NaTi2BrCl8 (C2/c) was studied in r2SCAN+U+rVV10, where its calculated band gap equals 2.1 eV.
CuC10O2N2H8S2 (P-1, triclinic) was studied in r2SCAN+rVV10, where its other spins edge below the valence band top equals 0.12 eV and its other spins edge above the conduction band bottom equals 1.11 eV.
Fe2NbTe3 (P2_1/m, monoclinic) was studied in r2SCAN+rVV10, where its log moment slope with log volume equals 0.45 and its hydrostatic bulk modulus equals 26.7 GPa.
HgMg2S5Zn2 (R3m, rhombohedral) was studied in HSE06, where its calculated band gap equals 2.1 eV.
AuMo5Ta6 (Immm, orthorhombic) was studied in r²SCAN, where its absorption of a small sphere in water (400 to 700 nm) equals 11 μm²/μm³ and its absorption of a small sphere in water (700 to 1350 nm) equals 3.5 μm²/μm³.
A tungsten–vacancy defect pair (W_Hf–v_O) in ordered Hf0.5Zr0.5O2 (Pc, monoclinic) (compositionally ordered alloy) was studied in r²SCAN (remark: some electrons of W_Hf–v_O(-3) may be the host's own; some electrons of W_Hf(-3) may be the host's own), where its binding energy (positive if they attract) (W_Hf(-3) + v_O(0) → W_Hf–v_O(-3)) equals 1.63 eV.
Within r2SCAN+rVV10, PS2 (P2_1, monoclinic) is found to have an energy above hull of 98 meV/atom, a cohesive energy of 3.35 eV/atom and a density of 2.37 g/cm³.
Within a hybrid's calculation of manganese's light (HSE06 ΔSCF on r2SCAN+U's structure, scaled to measurement), Cs2F4Zn (I4/mmm, tetragonal) is found to have an energy of Mn²⁺'s emission of 2.109 eV.
Lu5GaS9 (P-1) was studied in r²SCAN, where its energy above hull equals 0.0 meV/atom, its cohesive energy equals 5.48 eV/atom and its density equals 5.71 g/cm³.
Within r²SCAN, Ba8AgGa2 (C2/m) is found to have an elastic constant (C44) of 11.4 GPa, an elastic constant (C55) of 6.5 GPa, an elastic constant (C66) of 11.9 GPa, an elastic constant (C15) of -1.8 GPa, an elastic constant (C25) of -0.6 GPa and an elastic constant (C35) of -2.0 GPa.
A carbon atom occupying an arsenic lattice site (C_As) in CaAl2Si2-type As2BaMg2 was studied in r2SCAN+rVV10 with HSE06 band edges, where its transition level above valence band (0/-1) equals 0.56 eV and its transition level below conduction band (0/-1) equals 1.11 eV.
Ga2PtRh3 (P2/m, monoclinic) ((001) plane strained biaxially by +1%) was studied in PBEsol, where its lowest optical phonon at the zone centre (negative if imaginary) equals 66.52 cm⁻¹.
Ir2PdAl3 (P4/mmm) was studied in r²SCAN, where its states at the Fermi level equals 0.17 per eV per atom.
Within r2SCAN+rVV10, C10H8Br2CdCl2N2 (P2_1/c, monoclinic) is found to have a calculated least direct gap of 3.60 eV.
Within r²SCAN, CMn2PaSi2 (P4/mmm, tetragonal) is found to have an interband ε2 (3 eV) of 14 and an interband ε2 (5 eV) of 10.
Cu4NiZn4 (I4/mmm, tetragonal) was studied in r²SCAN, where its mean Bader basin volume (Ni) equals 12.5 Å³, its mean Bader basin volume (Cu) equals 12.2 Å³ and its mean Bader basin volume (Zn) equals 12.0 Å³.
AlB5N6 (R3) was studied in HSE06, where its calculated smallest direct gap equals 7.035 eV.
Nb4NiRh4 (I4/mmm) was studied in r²SCAN, where its reflectance (450 nm) equals 62 %, its reflectance (550 nm) equals 61 %, its reflectance (633 nm) equals 60 % and its reflectance (650 nm) equals 60 %.
Sc2O3(100)/ZrGeO4(001) was studied in r2SCAN+rVV10, where its work of separation equals 1.68 J/m², its shortest distance across equals 2.02 Å and its interface dipole equals -0.55 eV.
Within r²SCAN, Co2PdTa (P4/mmm, tetragonal) is found to have a volume of 13 Å³/atom.
ScPo (R-3m) was studied in r²SCAN, where its shear modulus equals 24 GPa and its Young's modulus equals 63 GPa.
Within r²SCAN, C2SnTi3 MAX phase (P6_3/mmc, hexagonal) is found to have an elastic constant (C11) of 352 GPa, an elastic constant (C12) of 94.4 GPa, an elastic constant (C13) of 81.4 GPa, an elastic constant (C33) of 318 GPa and an elastic constant (C44) of 116 GPa.
apatite-type Ba5ClO15Os3 was studied in r2SCAN and HSE06 (remark: signs depend on the cell's orientation), where its piezoelectric strain coefficient (d15) equals -9.0 pC/N, its piezoelectric strain coefficient (d31) equals 1.6 pC/N and its piezoelectric strain coefficient (d33) equals -4.0 pC/N.
Within r²SCAN, AgNpSe2 (P2_1/c, monoclinic) is found to have a formation energy of -1.3 eV/atom.